- RbOsF8 [P4/nmm]: r²SCAN Néel point 3.7 K, mean-field estimate of the ordering temperature 9.4 K, θCW -7.7 K, magnon bandwidth W 5.3 meV, maximum magnon velocity 3.3 km/s, lowest magnon propagation speed 0.84 km/s
- SnFeSbO6 [P-31c, #163]: r2SCAN+U Néel point 49 K, mean-field estimate of the ordering temperature 66 K, θCW -83 K, magnon bandwidth W 7.7 meV, maximum magnon velocity 5.1 km/s, lowest magnon propagation speed 3.8 km/s
- Sr4Mn3O8Cl2 [I4/mmm]: r2SCAN+U Néel point 38 K, mean-field estimate of the ordering temperature 275 K, θCW 131 K, magnon bandwidth W 87 meV, maximum magnon velocity 2.5 km/s
- HfCoSn [P-62m]: r²SCAN Néel point 315 K, mean-field estimate of the ordering temperature 488 K, θCW -176 K, magnon bandwidth W 499 meV, maximum magnon velocity 80 km/s
- MnNiMg14O16 [P4/mmm, #123]: r²SCAN Néel point 67 K, mean-field estimate of the ordering temperature 239 K, θCW -171 K, magnon bandwidth W 69 meV, maximum magnon velocity 16 km/s, lowest magnon propagation speed 4.0 km/s
- RhLiNa2O4 [P2/m, #10]: r²SCAN Néel point 54 K, mean-field estimate of the ordering temperature 87 K, θCW 5.4 K, magnon bandwidth W 41 meV, maximum magnon velocity 7.0 km/s, lowest magnon propagation speed 3.9 km/s
- Gd2GeCl2 [P-3m1, #164]: r2SCAN+rVV10 Néel point 16 K, mean-field estimate of the ordering temperature 36 K, θCW -73 K, magnon bandwidth W 3.9 meV, maximum magnon velocity 2.0 km/s
- MnSr2N3 [Cmce, #64]: r²SCAN Néel point 65 K, mean-field estimate of the ordering temperature 164 K, θCW -156 K, magnon bandwidth W 50 meV, maximum magnon velocity 22 km/s
- MoAlBa2O6 [I4/mmm, #139]: r2SCAN+U Néel point 28 K, mean-field estimate of the ordering temperature 67 K, θCW -67 K, magnon bandwidth W 35 meV, maximum magnon velocity 21 km/s
- Mn4CaSr6O13 [P2_1, #4]: r²SCAN Néel point 198 K, mean-field estimate of the ordering temperature 558 K, θCW -580 K, magnon bandwidth W 83 meV, maximum magnon velocity 25 km/s, lowest magnon propagation speed 7.1 km/s
- CrK2OF5 [Cmcm, #63]: r2SCAN+U Néel point 0.64 K, mean-field estimate of the ordering temperature 0.84 K, θCW -0.60 K, magnon bandwidth W 0.50 meV, maximum magnon velocity 0.23 km/s, lowest magnon propagation speed 0.14 km/s
- AlZnCo2 [P4/mmm, #123]: r²SCAN Néel point 173 K, mean-field estimate of the ordering temperature 249 K, θCW -519 K, magnon bandwidth W 463 meV, maximum magnon velocity 150 km/s, lowest magnon propagation speed 45 km/s
- Cs2WBr4F2 [C2/m]: r2SCAN+U+rVV10 Néel point 2.1 K, mean-field estimate of the ordering temperature 7.7 K, θCW -7.7 K, magnon bandwidth W 2.0 meV, maximum magnon velocity 2.1 km/s
- Ca2MnPtO6 [C2/m]: r2SCAN+U Néel point 69 K, mean-field estimate of the ordering temperature 91 K, θCW 88 K, magnon bandwidth W 31 meV, maximum magnon velocity 1.5 km/s, lowest magnon propagation speed 1.2 km/s
- AlWCo2 [P4/mmm, #123]: r²SCAN (remark: The state that began with all its spins parallel has lost its moments, and lies 62 meV per spin above this order in r2SCAN, which is far less than parallel spins do in the model. So its spins don't follow the model, and none of these values can be relied on) Néel point 406 K, mean-field estimate of the ordering temperature 636 K, θCW -765 K, magnon bandwidth W 405 meV, maximum magnon velocity 110 km/s
- MnCl2·4H2O [P2_1/c, #14]: r2SCAN+U+rVV10 Néel point 1.8 K, mean-field estimate of the ordering temperature 2.4 K, θCW -1.8 K, magnon bandwidth W 0.27 meV, maximum magnon velocity 0.18 km/s, lowest magnon propagation speed 0.09 km/s [observed: Néel temperature = 1.6 K (heat capacity), Curie-Weiss temperature = -1.79 K (monoclinic)]
- MnCa2N2 [C2/m, #12]: r²SCAN Néel point 115 K, mean-field estimate of the ordering temperature 970 K, θCW -980 K, magnon bandwidth W 108 meV, lowest magnon propagation speed 27 km/s
- Li4GeIrO6 [C2, #5]: r²SCAN Néel point 37 K, mean-field estimate of the ordering temperature 53 K, θCW 38 K, magnon bandwidth W 49 meV, maximum magnon velocity 6.4 km/s, lowest magnon propagation speed 2.4 km/s
- Mn(SCN)2 [C2/m]: r²SCAN Néel point 100 K, mean-field estimate of the ordering temperature 183 K, θCW -212 K, magnon bandwidth W 21 meV, maximum magnon velocity 17 km/s, lowest magnon propagation speed 3.0 km/s [observed: Néel temperature = 28 K (from the magnetic susceptibility, on a powder), Curie-Weiss temperature = -115 K (from the magnetic susceptibility, on a powder)]
- TcRb2ClF5 [I4mm, #107]: r²SCAN Néel point 4.1 K, mean-field estimate of the ordering temperature 5.4 K, θCW -6.1 K, magnon bandwidth W 0.98 meV, maximum magnon velocity 0.62 km/s, lowest magnon propagation speed 0.46 km/s
- OsTlBr6 [C2/c, #15]: r2SCAN+rVV10 Néel point 88 K, mean-field estimate of the ordering temperature 136 K, θCW -233 K, magnon bandwidth W 32 meV, maximum magnon velocity 24 km/s, lowest magnon propagation speed 8.7 km/s
- CrAcBaO4 [I4mm, #107]: r²SCAN Néel point 117 K, mean-field estimate of the ordering temperature 281 K, θCW -289 K, magnon bandwidth W 49 meV, maximum magnon velocity 21 km/s
- MoAlIn2O6 [R3, #146]: r2SCAN+U Néel point 1.6 K, mean-field estimate of the ordering temperature 4.6 K, θCW -2.6 K, magnon bandwidth W 1.9 meV, maximum magnon velocity 0.57 km/s, lowest magnon propagation speed 0.08 km/s
- tavorite-type LiNiSO4F: r2SCAN+U Néel point 12 K, mean-field estimate of the ordering temperature 30 K, θCW -26 K, magnon bandwidth W 8.6 meV, maximum magnon velocity 3.4 km/s, lowest magnon propagation speed 0.37 km/s
- Tc2Sr3O7 [I4/mmm, #139]: r²SCAN Néel point 615 K, mean-field estimate of the ordering temperature 1090 K, θCW -989 K, magnon bandwidth W 222 meV, maximum magnon velocity 88 km/s
- brucite-type NiO2H2: r2SCAN+U+rVV10 Néel point 17 K, mean-field estimate of the ordering temperature 26 K, θCW 16 K, magnon bandwidth W 11 meV, maximum magnon velocity 0.90 km/s [observed: Néel temperature = 30 K, Curie-Weiss temperature = 36 K (Curie-Weiss fit 90-300 K)]
- FeNiP [I-4m2]: r²SCAN Néel point 450 K, mean-field estimate of the ordering temperature 593 K, magnon bandwidth W 216 meV, maximum magnon velocity 88 km/s
- MgMn2P2O8 [P-1, #2]: r2SCAN+U Néel point 12 K, mean-field estimate of the ordering temperature 20 K, θCW -9.2 K, magnon bandwidth W 2.7 meV, maximum magnon velocity 1.0 km/s, lowest magnon propagation speed 0.41 km/s
- Co4SrO8 [C2/m, #12]: r2SCAN+U Néel point 50 K, mean-field estimate of the ordering temperature 104 K, θCW -57 K, magnon bandwidth W 63 meV, maximum magnon velocity 21 km/s, lowest magnon propagation speed 1.9 km/s
- TiNiY2O6 [R3, #146]: r2SCAN+U Néel point 6.6 K, mean-field estimate of the ordering temperature 7.9 K, θCW -5.5 K, magnon bandwidth W 2.2 meV, maximum magnon velocity 1.2 km/s
- CrO(PO4) [Cc]: r2SCAN+U Néel point 8.7 K, mean-field estimate of the ordering temperature 17 K, θCW -13 K, magnon bandwidth W 9.8 meV, maximum magnon velocity 4.5 km/s, lowest magnon propagation speed 1.9 km/s
- Pd3CoO6 [Cmmm, #65]: r2SCAN+U Néel point 25 K, mean-field estimate of the ordering temperature 39 K, θCW -33 K, magnon bandwidth W 7.5 meV, maximum magnon velocity 3.0 km/s, lowest magnon propagation speed 2.2 km/s